r²SCAN gives Ba₇Ru₄O₁₅Br₂ (space group R3̄m, No. 166) a Pugh's ductility index (B/G) of 2.21, a v_l of 4.22 km s⁻¹, a v_t of 2.24 km s⁻¹, a v_m of 2.50 km s⁻¹, a θ_Debye of 282 K and an amorphous limit of the lattice thermal conductivity of 0.69 W/mK.

r²SCAN predicts that Ti₅GaAs₂ (space group I4/mcm, No. 140) (remark: metallic, and in good metals electrons carry most of the heat) has a Pugh's ductility index (B/G) of 1.89, a v_l of 6.34 km s⁻¹, a v_t of 3.53 km s⁻¹, a v_m of 3.93 km s⁻¹, a θ_Debye of 468 K and an amorphous limit of the lattice thermal conductivity of 1.2 W/mK.

r²SCAN gives HfPtGa₅ (space group P4/mmm, No. 123) (remark: metallic, and in good metals electrons carry most of the heat) a Pugh's ductility index (B/G) of 3.32, a v_l of 4.04 km s⁻¹, a v_t of 1.87 km s⁻¹, a v_m of 2.11 km s⁻¹, a θ_Debye of 243 K and an amorphous limit of the lattice thermal conductivity of 0.65 W/mK.

r2SCAN+rVV10 gives Ga₃AsSe₃ (space group Cm, No. 8) a Pugh's ductility index (B/G) of 1.61, a v_l of 4.08 km s⁻¹, a v_t of 2.38 km s⁻¹, a v_m of 2.64 km s⁻¹, a θ_Debye of 272 K and an amorphous limit of the lattice thermal conductivity of 0.59 W/mK.

r2SCAN+rVV10 predicts that Ca₃Ni (space group Cmcm, No. 63) (remark: metallic, and in good metals electrons carry most of the heat) has a Pugh's ductility index (B/G) of 1.95, a v_l of 4.21 km s⁻¹, a v_t of 2.32 km s⁻¹, a v_m of 2.59 km s⁻¹, a θ_Debye of 248 K and an amorphous limit of the lattice thermal conductivity of 0.51 W/mK.

r²SCAN predicts that Al₃BC₃ (space group P6₃cm, No. 185) has a Pugh's ductility index (B/G) of 2.38, a v_l of 9.65 km s⁻¹, a v_t of 5.01 km s⁻¹, a v_m of 5.60 km s⁻¹, a θ_Debye of 742 K and an amorphous limit of the lattice thermal conductivity of 2.2 W/mK.

r²SCAN gives PdPt6Sn (space group P4/mmm) (remark: metallic, and in good metals electrons carry most of the heat) a Pugh's ductility index (B/G) of 4.72, a v_l of 4.05 km s⁻¹, a v_t of 1.65 km s⁻¹, a v_m of 1.86 km s⁻¹, a θ_Debye of 221 K and an amorphous limit of the lattice thermal conductivity of 0.65 W/mK.

r²SCAN gives rock-salt BaO (space group Fm3̄m, No. 225) a Pugh's ductility index (B/G) of 2.04, a v_l of 4.58 km s⁻¹, a v_t of 2.50 km s⁻¹, a v_m of 2.79 km s⁻¹, a θ_Debye of 299 K and an amorphous limit of the lattice thermal conductivity of 0.69 W/mK. Measurements on it find a longitudinal speed of sound of 4.489 km/s (rock salt, 280 K, adiabatic, Hill average of single-crystal constants, ultrasonic pulse), a transverse speed of sound of 2.476 km/s (rock salt, 296 K, adiabatic, Hill average of single-crystal constants, ultrasonic pulse) and a Debye temperature of 291 K (NaCl structure, from elastic constants, from measured elastic constants).

r²SCAN predicts that Mg₂RhAu₆ (space group C2/m, No. 12) (remark: metallic, and in good metals electrons carry most of the heat) has a Pugh's ductility index (B/G) of 3.70, a v_l of 3.54 km s⁻¹, a v_t of 1.58 km s⁻¹, a v_m of 1.78 km s⁻¹, a θ_Debye of 207 K and an amorphous limit of the lattice thermal conductivity of 0.57 W/mK.

r²SCAN predicts that BiSnSbO₆ (space group P3̄1c, No. 163) has a Pugh's ductility index (B/G) of 2.18, a v_l of 5.65 km s⁻¹, a v_t of 3.01 km s⁻¹, a v_m of 3.37 km s⁻¹, a θ_Debye of 419 K and an amorphous limit of the lattice thermal conductivity of 1.1 W/mK.

r2SCAN+rVV10 predicts that Sr₃P₂ (space group Ia3̄, No. 206) has a Pugh's ductility index (B/G) of 2.45, a v_l of 4.27 km s⁻¹, a v_t of 2.19 km s⁻¹, a v_m of 2.46 km s⁻¹, a θ_Debye of 222 K and an amorphous limit of the lattice thermal conductivity of 0.44 W/mK.

r²SCAN predicts that CaRuN3 (space group P2/m) (remark: metallic, and in good metals electrons carry most of the heat) has a Pugh's ductility index (B/G) of 1.80, a v_l of 5.64 km s⁻¹, a v_t of 3.19 km s⁻¹, a v_m of 3.54 km s⁻¹, a θ_Debye of 452 K and an amorphous limit of the lattice thermal conductivity of 1.2 W/mK.

r2SCAN+rVV10 gives AgC₃O₂N₄H₃ (space group P1̄, No. 2) a Pugh's ductility index (B/G) of 2.36, a v_l of 3.66 km s⁻¹, a v_t of 1.91 km s⁻¹, a v_m of 2.13 km s⁻¹, a θ_Debye of 293 K and an amorphous limit of the lattice thermal conductivity of 0.89 W/mK.

r²SCAN predicts that MgPd₆Ga (space group Cmmm, No. 65) (remark: metallic, and in good metals electrons carry most of the heat) has a Pugh's ductility index (B/G) of 3.55, a v_l of 4.58 km s⁻¹, a v_t of 2.08 km s⁻¹, a v_m of 2.34 km s⁻¹, a θ_Debye of 283 K and an amorphous limit of the lattice thermal conductivity of 0.80 W/mK.

r²SCAN gives Sc₆SbAs₃P₂ (space group C2/m, No. 12) (remark: metallic, and in good metals electrons carry most of the heat) a Pugh's ductility index (B/G) of 1.56, a v_l of 6.08 km s⁻¹, a v_t of 3.58 km s⁻¹, a v_m of 3.96 km s⁻¹, a θ_Debye of 430 K and an amorphous limit of the lattice thermal conductivity of 0.98 W/mK.

r2SCAN+rVV10 predicts that Ag₂HgSnTeS₃ (space group Cm, No. 8) has a Pugh's ductility index (B/G) of 3.60, a v_l of 3.22 km s⁻¹, a v_t of 1.45 km s⁻¹, a v_m of 1.64 km s⁻¹, a θ_Debye of 164 K and an amorphous limit of the lattice thermal conductivity of 0.39 W/mK.

r²SCAN predicts that W₂Co₅Rh (space group Amm2, No. 38) (remark: metallic, and in good metals electrons carry most of the heat) has a Pugh's ductility index (B/G) of 1.93, a v_l of 5.68 km s⁻¹, a v_t of 3.14 km s⁻¹, a v_m of 3.50 km s⁻¹, a θ_Debye of 455 K and an amorphous limit of the lattice thermal conductivity of 1.3 W/mK.

r2SCAN+U gives ordered W₀.₅Mo₀.₅O₂ (space group Cmmm, No. 65) a Pugh's ductility index (B/G) of 2.35, a v_l of 6.74 km s⁻¹, a v_t of 3.51 km s⁻¹, a v_m of 3.93 km s⁻¹, a θ_Debye of 514 K and an amorphous limit of the lattice thermal conductivity of 1.5 W/mK.

r²SCAN predicts that CmO₂ (space group Fm3̄m, No. 225) has a Pugh's ductility index (B/G) of 3.25, a v_l of 4.49 km s⁻¹, a v_t of 2.10 km s⁻¹, a v_m of 2.36 km s⁻¹, a θ_Debye of 297 K and an amorphous limit of the lattice thermal conductivity of 0.86 W/mK.

r²SCAN gives VMnRuIr (space group F4̄3m, No. 216) (remark: metallic, and in good metals electrons carry most of the heat) a Pugh's ductility index (B/G) of 2.16, a v_l of 5.73 km s⁻¹, a v_t of 3.07 km s⁻¹, a v_m of 3.42 km s⁻¹, a θ_Debye of 426 K and an amorphous limit of the lattice thermal conductivity of 1.2 W/mK.

r²SCAN gives TiNiB₃ (space group Cmcm, No. 63) (remark: metallic, and in good metals electrons carry most of the heat) a Pugh's ductility index (B/G) of 1.40, a v_l of 9.56 km s⁻¹, a v_t of 5.78 km s⁻¹, a v_m of 6.39 km s⁻¹, a θ_Debye of 939 K and an amorphous limit of the lattice thermal conductivity of 2.9 W/mK.

r²SCAN predicts that BeS (space group P42/mnm) has a Pugh's ductility index (B/G) of 1.81, a v_l of 8.31 km s⁻¹, a v_t of 4.68 km s⁻¹, a v_m of 5.21 km s⁻¹, a θ_Debye of 628 K and an amorphous limit of the lattice thermal conductivity of 1.6 W/mK.

r²SCAN gives SrIrCuSi2 (space group I-4m2) (remark: metallic, and in good metals electrons carry most of the heat) a Pugh's ductility index (B/G) of 1.79, a v_l of 4.74 km s⁻¹, a v_t of 2.69 km s⁻¹, a v_m of 2.99 km s⁻¹, a θ_Debye of 341 K and an amorphous limit of the lattice thermal conductivity of 0.83 W/mK.

r²SCAN predicts that ScZr₂Cu₃Al₃ (space group Amm2, No. 38) (remark: metallic, and in good metals electrons carry most of the heat) has a Pugh's ductility index (B/G) of 1.76, a v_l of 6.22 km s⁻¹, a v_t of 3.54 km s⁻¹, a v_m of 3.93 km s⁻¹, a θ_Debye of 460 K and an amorphous limit of the lattice thermal conductivity of 1.1 W/mK.

r²SCAN gives AlOF (space group Pnma) a Pugh's ductility index (B/G) of 1.61, a v_l of 7.55 km s⁻¹, a v_t of 4.40 km s⁻¹, a v_m of 4.88 km s⁻¹, a θ_Debye of 668 K and an amorphous limit of the lattice thermal conductivity of 1.9 W/mK.

r²SCAN gives PrMo6Se8 (space group R-3) (remark: metallic, and in good metals electrons carry most of the heat) a Pugh's ductility index (B/G) of 1.99, a v_l of 4.23 km s⁻¹, a v_t of 2.32 km s⁻¹, a v_m of 2.59 km s⁻¹, a θ_Debye of 279 K and an amorphous limit of the lattice thermal conductivity of 0.65 W/mK.

r2SCAN+U predicts that Co2Ti3Sb(PO4)6 (space group P1) has a Pugh's ductility index (B/G) of 2.41, a v_l of 6.96 km s⁻¹, a v_t of 3.60 km s⁻¹, a v_m of 4.03 km s⁻¹, a θ_Debye of 519 K and an amorphous limit of the lattice thermal conductivity of 1.5 W/mK.

r2SCAN+rVV10 gives C₆H₆NNaO₃S (space group P2₁/c, No. 14) a Pugh's ductility index (B/G) of 2.02, a v_l of 3.83 km s⁻¹, a v_t of 2.09 km s⁻¹, a v_m of 2.33 km s⁻¹, a θ_Debye of 317 K and an amorphous limit of the lattice thermal conductivity of 0.93 W/mK.

r²SCAN gives CoSe2 (space group C2/m) (remark: metallic, and in good metals electrons carry most of the heat) a Pugh's ductility index (B/G) of 1.56, a v_l of 5.10 km s⁻¹, a v_t of 3.00 km s⁻¹, a v_m of 3.33 km s⁻¹, a θ_Debye of 384 K and an amorphous limit of the lattice thermal conductivity of 0.93 W/mK. In experiments on CoSe2 (Pa-3), the Debye temperature is 345 K (calorimetric, low-temperature specific heat).

r²SCAN predicts that Sr₂Ni₂Ag (space group Immm, No. 71) (remark: metallic, and in good metals electrons carry most of the heat) has a Pugh's ductility index (B/G) of 2.53, a v_l of 3.73 km s⁻¹, a v_t of 1.90 km s⁻¹, a v_m of 2.13 km s⁻¹, a θ_Debye of 226 K and an amorphous limit of the lattice thermal conductivity of 0.53 W/mK.

r²SCAN gives La₂CoPdC (space group P4/mmm, No. 123) (remark: metallic, and in good metals electrons carry most of the heat) a Pugh's ductility index (B/G) of 2.57, a v_l of 4.38 km s⁻¹, a v_t of 2.22 km s⁻¹, a v_m of 2.49 km s⁻¹, a θ_Debye of 270 K and an amorphous limit of the lattice thermal conductivity of 0.65 W/mK.

r2SCAN+rVV10 gives C₇H₈BNO₂ (space group P2₁2₁2₁, No. 19) a Pugh's ductility index (B/G) of 1.80, a v_l of 4.53 km s⁻¹, a v_t of 2.56 km s⁻¹, a v_m of 2.85 km s⁻¹, a θ_Debye of 410 K and an amorphous limit of the lattice thermal conductivity of 1.3 W/mK.